Formula	Space group	System	expt.	Theory	Result
TlInCl2	Amm2	-	-	r2SCAN+rVV10	mean electron effective mass 0.37 electron masses
SrGe2Se3	P-3m1	-	-	M06-SX	calculated smallest direct gap 1.599 eV
cubic ZrRh3 (100)/cubic BaO (100)	-	-	-	r2SCAN+rVV10	shortest distance across 2.11 Å; interface dipole 3.46 eV
Sr3Ag8In3	Immm, #71	-	-	DFT (r2SCAN)	unscreened plasma energy of free electrons 4.23 eV; least unscreened plasma energy over polarisations 4.07 eV; lowest plasmon 8.80 eV; plasmonic quality −ε1/ε2 at 633 nm 1.1; sunlight absorbed by an opaque piece 25 %; daylight through a 10 nm film 34 %
Ti4N3	Cmmm, #65	-	-	DFT (r2SCAN)	states at the Fermi level per eV per atom of its element (Ti 3d) 0.82; states at the Fermi level per eV per atom of its element (N 2p) 0.079
Zr4W	I4/m	on the lattice of Ti4W	-	DFT-PBEsol	lowest optical phonon at the zone centre (negative if imaginary) 137.4 cm⁻¹
Au3In2Sn	R32	-	-	r2SCAN+SOC	formation energy -0.1 eV per atom
β-SrBr2	Fm-3m, #225	-	SrBr2 (P4/n): volume = 32.22 Å³/atom (diffraction)	DFT-PBEsol	volume 33 Å³ per atom